First-principles data

Formula  Space group  System  Functional  Remark  Result  measured
C9H14AgN3O5  P-1  -  r²SCAN+rVV10  -  distance to the next valence band 0.40 eV  -
melt-quenched amorphous Ge22.22Sb22.22Te55.56 (at.%)  -  -  r²SCAN+rVV10  a learned potential made the glass; its conductivities tend to be high  Cahill-Pohl minimum thermal conductivity at 300 K 0.25 W/(m K); Cahill-Pohl minimum thermal conductivity at high temperature 0.26 W/(m K); longitudinal speed of sound 2.29 km/s; transverse speed of sound 1.23 km/s  -
Na5O4Tl  Pbca, #61  -  r²SCAN shifted to the HSE06 gap  -  refractive index at 589 nm (along a) 1.97; refractive index at 589 nm (along b) 1.94; refractive index at 589 nm (along c) 1.95  -
HfS6Sn2  C2/m, #12  -  r²SCAN+D3(BJ)  -  mean distance from the S site to its 3 nearest neighbours 2.562 Å  -
AlCr7FeTa3  P3m1, #156  -  SevenNet-0 (machine-learned potential)  -  volume 13.5 Å³ per atom  -
beta-Si3N4  P63/m  C on Si's site, in the growth that favours it most  r²SCAN with HSE06 band edges  -  formation energy with Fermi level in mid gap 4.34 eV  -
AuPd2Zn3  P4/mmm, #123  +0.5% isotropic strain within the (001) plane  PET-OMAD-S (machine-learned potential)  -  lowest optical phonon at the zone centre (negative if imaginary) 61.95 cm⁻¹  -
Ca6GaN5  P63/mcm  C on N's site, site 6g at 0.7 0 0.25  r²SCAN with HSE06 band edges  -  zero phonon line (hole capture at charge -1) 1.47 eV; relaxation energy (hole capture at charge -1) 0.45 eV; mean phonon energy (hole capture at charge -1) 56 meV; lower bound on the Huang Rhys factor (hole capture at charge -1) 8.1; classical barrier to nonradiative capture (hole capture at charge -1) 0.56 eV; emission peak if radiative (hole capture at charge -1) 1.01 eV  -
Y3Mg3RhCuZn  P-6  -  DFT-r2SCAN  -  superconducting gap 0.077 meV; London penetration depth 66 nm; coherence length 700 nm; Sommerfeld coefficient with phonon enhancement 23 mJ/(K² mol of formula units); states of both spins at Fermi level 0.76 per eV per atom; plasma energy 3.6 eV  -
InLaPt  Pnma, #62  -  DFT-r2SCAN  -  reflectance (450 nm) 48 %; reflectance (550 nm) 49 %; reflectance (633 nm) 49 %; reflectance (650 nm) 51 %  -
N3RhSr3  P63/m, #176  -  DFT-r2SCAN  -  net moment 0.12 μB per atom  -
cadmium germanium nitride  I-42d, #122  -  r²SCAN+rVV10  -  volume 12.9 Å³ per atom  -
CdN2Si  Pna21, #33  -  DFT-r2SCAN  -  elastic constant (C44) 104 GPa; elastic constant (C55) 71.5 GPa; elastic constant (C66) 112 GPa  -
FeHfMnNb  P4mm, #99  -  DFT-r2SCAN  -  mean Bader basin volume (Hf) 13.8 Å³; mean Bader basin volume (Nb) 14.5 Å³; mean Bader basin volume (Mn) 15.4 Å³; mean Bader basin volume (Fe) 15.7 Å³  -
CeSiO4  I41/amd  -  DFT-r2SCAN  -  quadrupole coupling size (O) 2.54 MHz; highest NQR line (O) 0.725 MHz  -
C10H17N3O4  P21, #4  -  r²SCAN+rVV10  -  electrons per atom (filled shells, C 2p) 2.6; band centre from the valence band top (filled shells, C 2p) -4.83 eV; electrons per atom (filled shells, H 1s) 0.6; band centre from the valence band top (filled shells, H 1s) -5.44 eV; electrons per atom (filled shells, O 2p) 4.8; band centre from the valence band top (filled shells, O 2p) -2.98 eV  -
Ag4MgPd4  I4/mmm, #139  -  DFT-r2SCAN  -  mean Bader basin volume (Mg) 5.7 Å³; mean Bader basin volume (Pd) 17.4 Å³; mean Bader basin volume (Ag) 17.2 Å³  -
melt-quenched amorphous Zr0.64Al0.17Sr0.14La0.05O0.912N0.559  -  -  r²SCAN+rVV10  a learned potential made the glass  density 5.02 g/cm³  -
Ru2HfSi  Fm-3m  N on Si's site, in the growth that favours it most  r²SCAN with HSE06 band edges  further charges may be stable  formation energy with Fermi level at valence band top (charge 0) 5.55 eV; formation energy with Fermi level at valence band top (charge -1) 5.55 eV; formation energy with Fermi level at valence band top (charge -3) 5.76 eV  -
SnGeSi4  Imm2  at 0.5 GPa  DFT-r2SCAN  without LO-TO splitting  top optical phonon 468 cm⁻¹  -
ordered Sc0.25Ga0.5Al0.25N  P2/m, #10  keeping the ScIn2AlN4 lattice  TPSSh  -  calculated band gap 1.53 eV  -
F7Fr3Nb  Cm, #8  -  DFT-r2SCAN  -  hole mass (along b) 36 m_e  -
B16CaDy3Mn4  Pm, #6  -  DFT-r2SCAN  4f levels left out  calculated band gap 0.00 eV  -
FePt4  I4/m, #87  -  MACE-MPA-0 (machine-learned potential)  without LO-TO splitting  top optical phonon 171 cm⁻¹  -
GeHgS  P3m1, #156  +2.4% isotropic strain within the (0001) plane  r²SCAN+rVV10  -  strain normal to the (0001) plane -2.809 %  -
BaGaHSn  P3m1, #156  -  r²SCAN shifted to the HSE06 gap  -  calculated onset above band gap 0.03 eV; onset of direct absorption at 10 per μm 1.53 eV; direct absorption at 589 nm 21 per μm; efficiency of an ideal solar cell 0.5 μm thick by direct absorption 25.4 %  -
AgCuNp2O8  P-1  -  DFT-r2SCAN  -  energy above hull 43 meV/atom; cohesive energy 5.29 eV/atom; density 8.22 g/cm³; formation energy with spin-orbit coupling -2.147 eV/atom  -
Na6MgBr6Cl2  Fm-3m  -  r²SCAN+rVV10  -  field gradient's asymmetry (Br) 0.00; quadrupole coupling size (Br) 40.6 MHz; highest NQR line (Br) 20.3 MHz; field gradient Vzz (Cl) 0.00 ×10²¹ V/m²  -
CuFeS2  I-42d  -  vdW-DF-cx  -  longitudinal speed of sound 4.92 km/s; transverse speed of sound 2.14 km/s; Debye temperature 277 K  longitudinal speed of sound = 4.72 km/s (tetragonal chalcopyrite, ceramic, 300 K, ultrasonic 5 MHz transducer), transverse speed of sound = 2.536 km/s (tetragonal chalcopyrite, ceramic, 300 K, ultrasonic 5 MHz transducer), Debye temperature = 319 K (tetragonal chalcopyrite, ceramic, 300 K, from elastic constants, derived from ultrasonic sound velocities)
Ca6FNSn2  Fm-3m, #225  for T = 300 K  DFT-r2SCAN  -  frequency below which heat is carried in 100 nm grains (50%) 72 cm-1; frequency below which heat is carried in 100 nm grains (90%) 155 cm-1  -
AuCCoY2  P4/mmm, #123  -  DFT-r2SCAN  -  shear modulus 57.9 GPa; Young's modulus 149 GPa; Poisson ratio 0.28; density 8.14 g/cm³; hydrostatic bulk modulus 114 GPa; universal anisotropy index 1.0  -
AlYZn  Ima2, #46  -  DFT-r2SCAN  -  mean Bader charge (Y) 1.53 e; mean Bader charge (Zn) -0.94 e; mean Bader charge (Al) -0.60 e  -